- tetragonal LaPtBH [P4/nmm]: r²SCAN rigidity modulus 63 GPa, Young modulus 161 GPa
- monoclinic HoTa4C5 [C2/m]: PBE rigidity modulus 190.9 GPa, Young modulus 465 GPa
- hexagonal KCuSe [P63/mmc]: r²SCAN rigidity modulus 25 GPa, Young modulus 63 GPa
- monoclinic AgMg2InS4 [Cm]: r²SCAN rigidity modulus 17 GPa, Young modulus 47 GPa
- tetragonal BaSrIr2Sn2 [P4/nmm]: r²SCAN rigidity modulus 28 GPa, Young modulus 70 GPa
- ZnTe [F-43m]: r2SCAN+rVV10 rigidity modulus 25 GPa, Young modulus 65 GPa [experiment: shear modulus = 23.4 GPa, Young's modulus = 64 GPa (zincblende, isotropic polycrystal average)]
- half-Heusler HfPtPb [F-43m]: r2SCAN+rVV10 rigidity modulus 61 GPa, Young modulus 161 GPa
- Cr3GaC [Pm-3m], no spin: r²SCAN rigidity modulus 113 GPa, Young modulus 293 GPa
- B1 lanthanum monoselenide: r²SCAN rigidity modulus 33 GPa, Young modulus 86 GPa
- tetragonal Li2CN2 (dilithium cyanamide) [I4/mmm]: r²SCAN rigidity modulus 15 GPa, Young modulus 42 GPa
- half-Heusler TiNiPb [F-43m]: r²SCAN rigidity modulus 62 GPa, Young modulus 159 GPa
- monoclinic KCr3O8 [C2/m]: r2SCAN+rVV10 rigidity modulus 24 GPa, Young modulus 60 GPa